We ran r²SCAN with HSE06 band edges on Gd on Ag's site in Ag2VO2(AsO4) (P-1) (site 2i at 0.11 0.39 0.21) (remark: further charges may be stable) and found that its E_ZPL (hole capture, initial charge +1) is 1.90 eV, its relaxation energy E_rel (hole capture, initial charge +1) is 0.54 eV, its average phonon energy ⟨ħω⟩ for hole trapping at a defect of charge +1 is 70 meV, its classical barrier ΔEb for non-radiative hole capture in the +1 charge state is 0.85 eV, its peak emission energy Eem for hole capture at charge +1 (if radiative) is 1.36 eV and its full width at half maximum of the emission band at room temperature for hole capture at charge +1 is 0.49 eV.
We ran HSE06+D3(BJ) on ordered YTe0.25Se0.75At (Cm) and found that its hole eff. mass (directional harmonic avg.) is 0.413 m_0.
We ran r²SCAN+rVV10 on Rb5CuO2Te (P4/mmm) and found that its specific heat at constant volume at 298 K is 0.323 J/(g K).
When gahnite (ZnAl2O4) is calculated with r²SCANh, the calculated direct gap Eg,dir is 5.695 eV.
We ran r2SCAN on RuCuP (Pmn21) and found that its Ru 4d partial density of states at the Fermi level per eV per Ru atom is 0.33, its Cu 3d partial density of states at the Fermi level per eV per Cu atom is 0.063 and its P 3p partial density of states at the Fermi level per eV per P atom is 0.13.
When an atomically thin sheet of TiSSe (+4% uniaxial strain in its plane, at right angles to a shortest lattice vector, other dimensions held) is calculated with GFN1-xTB (tight binding), the frequency of the lowest Γ-point optical mode (negative values denote imaginary frequencies) is 143.9 1/cm.
When Cs3Gd2Cl9 (R-3c) is calculated with r²SCAN+rVV10, the magnetic moment is 0.00 μB per atom.
We ran PBEsol on CNAS (Ca3Al3Si2NbO14) and found that its calculated electronic band gap is 3.97 eV.
We ran r²SCAN+rVV10 on Cs3NpPu3Te8 (R-3m) and found that its magnetic moment is 1.20 μB per atom.
When BaMg2F6 (P4/mmm) is calculated with r2SCAN, the distance to the convex hull is 44 meV per atom, the cohesive energy Ec is 5.11 eV per atom and the theoretical density is 3.84 g/cm³.
We ran HSE06 + SOC on electrons in Na2TiOS2 (P21/c) (remark: The electrons are so heavy that they may hop rather than move in bands, which the calculation assumes) and found that its (PF/τ)_max (300 K) is 9.6 ×10¹⁰ W/(m K² s), its (PF/τ)_max (600 K) is 14 ×10¹⁰ W/(m K² s) and its (PF/τ)_max (900 K) is 14 ×10¹⁰ W/(m K² s).
We ran r2SCAN on Ca2Rh5Ga2Sb (P4/mbm) and found that its plasma frequency ωp is 3.46 eV, its vF,rms is 4.60 ×10⁵ m/s, its ρ·λ is 20.2 ×10⁻¹⁶ Ω m², its smallest principal plasma frequency is 2.38 eV, its largest principal value of ωp is 4.95 eV and its ρ0λ along the best axis is 10.1 ×10⁻¹⁶ Ω m².
We ran r2SCAN on Rb2LiVO4 (Cmc21) (at 300 K) and found that its heat capacity at constant volume (Cv) is 1.93 MJ/(m³ K).
We ran r²SCAN+rVV10 on Pnma trinickel boride (010) on P-3m1 nickel ditelluride (0001) and found that its work of separation (WoS) is 2.77 J/m^2, its shortest interfacial contact distance is 2.37 Å and its Φ(Ni3B) − Φ(NiTe2) is 0.23 eV.
When the 189Os Mössbauer resonance in RbNaOsO4 (I-4) is calculated with r2SCAN, the Os Mössbauer isomer shift with respect to the ¹⁸⁹Ir source is -3.46 mm/s.
We ran r²SCAN+rVV10 on chalcopyrite LiAlTe2 and found that its effective mass of holes in the a–b plane is 0.82 m_0 and its hole effective mass along the c axis is 0.59 m_0.
We ran r2SCAN on NiPt9Al2 (P4/mmm) and found that its magnetic moment is 0.16 μB per atom.
When Ir8In (I4/mmm) is calculated with r2SCAN, the Ir 5d partial density of states at the Fermi level per eV per Ir atom is 1.18, the In 5s partial density of states at the Fermi level per eV per In atom is 0.020 and the In 5p partial density of states at the Fermi level per eV per In atom is 0.066.
We ran optB88-vdW on CuC2N3 (Cmcm) (+2% biaxial strain in the (001) plane) (remark: without LO-TO splitting) and found that its ω_max(Γ) is 2304 1/cm. In experiments on unstrained CuC2N3 (Cmcm), the highest zone-centre phonon is 2294 cm⁻¹ (powder, Raman and infrared spectroscopy).
We ran r²SCAN+rVV10 on SrCa2I6 (C2/m) and found that its CBM effective mass is 0.65 m_0.
We ran HSE06 + SOC on n-type conduction in CaYCuSe3 (Cmcm) and found that its Seebeck coefficient at 600 K and a carrier concentration of 1e+18 cm⁻³ is -544 μV/K, its Seebeck coefficient at 600 K and a carrier concentration of 1e+19 cm⁻³ is -347 μV/K, its Seebeck coefficient at 600 K and a carrier concentration of 1e+20 cm⁻³ is -162 μV/K and its Seebeck coefficient at 600 K and a carrier concentration of 1e+21 cm⁻³ is -47 μV/K.
We ran PBEsol on a thin (100)-oriented layer of Y4Al2O (about 11 Å thick (on the ordered crystal's own axes), with Sc for the outermost Y) and found that its work function is 3.13 eV.
When Cs2PbSi (I-42d) is calculated with r2SCAN, the ε∞ (r2SCAN) is 7.21.
We ran r2SCAN on Zr3Pd2Zn7 (R-3m) and found that its DOS at the Fermi level is 0.54 per eV per atom.